According to r2SCAN, β-divanadium nitride has a mass per unit volume of 6.21 g/cm3, an energy above the convex hull of competing phases of -119 meV atom⁻¹, an E_coh of 5.80 eV per atom and a density of states at the Fermi level of 0.51 per eV per atom. Experimentally, V2N (P-31m) has a density of 5.99 g/cm³ (hexagonal, theoretical density).
At the revPBE+D3(BJ) level, hexagonal close-packed metallic lithium ([0001] axis strained uniaxially by -3%) (remark: doubtful: the k-mesh, or the interpolation on it, may be too coarse) shows an E_strained − E_unstrained of 2.434 meV atom⁻¹ and a uniaxial stress σ (positive in tension) of -0.587 GPa.
According to r²SCAN+rVV10, ZrNbTe2I2 [Imm2] has a magnetic moment of 0.00 μB/atom.
At the GFN1-xTB (tight binding) level, B3 silver(I) bromide shows an atomic volume of 31.6 Å3/atom. In the lab, AgBr (Fm-3m) shows a volume of 24.07 Å³/atom (diffraction).
At the r²SCAN+rVV10 level, Cs2AgTaSe4 [Imm2] shows a calculated smallest direct gap of 2.38 eV.
At the r²SCAN+U level, K3Ti2F9 [P321] shows a maximum magnetic moment on an individual atom of 0.68 μB, a spontaneous magnetization of 0.00 T and a min(E_non-FM) − EFM of -5 meV per magnetic atom.
According to r2SCAN, NbMo [Cmme] has a wavenumber of the lowest-lying optical phonon at the Brillouin zone centre (negative if imaginary) of 107.0 cm-1.
At the r2SCAN level, LaPdAs [P6_3/mmc] shows a mass per unit volume of 7.90 g/cm3, an energy above the convex hull of competing phases of -51 meV atom⁻¹, an E_coh of 5.03 eV per atom and a density of states at the Fermi level of 0.12 per eV per atom.
At the r²SCAN+U level, Li2NiMoO4 [C2/c] shows a calculated band gap of 1.43 eV.
According to PBEsol, Na2MgZnAs2 [P-4m2] has an isotropic aggregate VS of 2.500 km s⁻¹ and a θD from the mean sound velocity of 298.9 K.
According to HSE06, monoclinic Cu2GeS3 [Cc] has a calculated band gap of 1.24 eV. In experiments on it, the band gap is 1.65 eV (powder, 295 K, quantum-efficiency edge).
At the r2SCAN level, Sr2MgTeO6 [C2/m] shows a magnetic moment of 0.00 μB/atom.
At the PBE level, LiMn6Ge6 [P6/mmm] shows a mass per unit volume of 6.95 g/cm3, an energy above the convex hull of competing phases of -16 meV atom⁻¹, an E_coh of 3.81 eV per atom and a density of states at the Fermi level of 0.53 per eV per atom.
At the r2SCAN level, GdNi3B2 [P6/mmm] shows a magnetic moment of 1.30 μB/atom.
According to r2SCAN, K3Na4Fe2S6 [C2/m] has a heat of formation of -1.17 eV per atom.
At the HSE06+D3 level, Ag2CO3 [P21/m] shows an atomic volume of 12.4 Å3/atom. As measured, it has a volume of 12.57 Å³/atom (diffraction).
At the r2SCAN level, V6OsGe [Pm-3] shows a mass per unit volume of 8.83 g/cm3, an energy above the convex hull of competing phases of 27 meV atom⁻¹, an E_coh of 5.38 eV per atom and a density of states at the Fermi level of 0.74 per eV per atom.
At the r2SCAN level, ZrNiSi(101) surface [Pnma] (treated as non-magnetic) shows an E_vac − EF of 3.41 eV.
At the r²SCAN+rVV10 level, In2Ga3Se3 [P-3] shows a magnetic moment of 0.00 μB/atom.
At the PBE level, PtIn [P6/mmm] shows a heat of formation of -0.50 eV per atom.
According to r²SCAN+D3(BJ), a sheet of Bi2Te2S (two layers, parallel, Te over S) has a calculated lowest direct bandgap of 0.946 eV.
At the r2SCAN level, Th2Fe17 [R-3m] shows a mass per unit volume of 8.75 g/cm3, an energy above the convex hull of competing phases of 13 meV atom⁻¹, an E_coh of 4.79 eV per atom and a density of states at the Fermi level of 0.63 per eV per atom.
According to r²SCANh, PbF2 [P-62m] has an atomic volume of 15.4 Å3/atom. In the lab, PbF2 (Fm-3m) shows a volume of 17.38 Å³/atom (diffraction).
At the r2SCAN level, CsGaH4 [R3m] shows a magnetic moment of 0.00 μB/atom.
According to r²SCAN+D4, GaH3 (gallium trihydride) [P2_1/c] has a mass per unit volume of 2.12 g/cm3 and an energy above the convex hull of competing phases of 165 meV atom⁻¹.
According to r2SCAN, LuNiGeSi2 [Cmmm] has a heat of formation of -0.62 eV per atom.
According to r²SCAN+U, MnFeO3 [Ibca] has an atomic volume of 10.5 Å3/atom.
According to r2SCAN, Mn8Co3Ni5 [Pm-3m] has an atomic volume of 12.1 Å3/atom.
According to r2SCAN, YbNiC2 [Amm2] has a mass per unit volume of 8.91 g/cm3, an energy above the convex hull of competing phases of -94 meV atom⁻¹, an E_coh of 5.84 eV per atom and a density of states at the Fermi level of 1.19 per eV per atom.
According to r²SCAN+U, MnRuO4 [Cmmm] has an atomic volume of 10.0 Å3/atom.
At the PBE level, KCuF3 [P4/mbm] shows a maximum magnetic moment on an individual atom of 0.60 μB, a spontaneous magnetization of 0.00 T and a min(E_non-FM) − EFM of -65 meV per magnetic atom. In experiments on it, the ordered moment is 0.46 μB (tetragonal polytype, P4/mbm, for Cu).
At the r²SCAN+rVV10 level, RbCdI3·H2O [Cc] shows an atomic volume of 29.4 Å3/atom.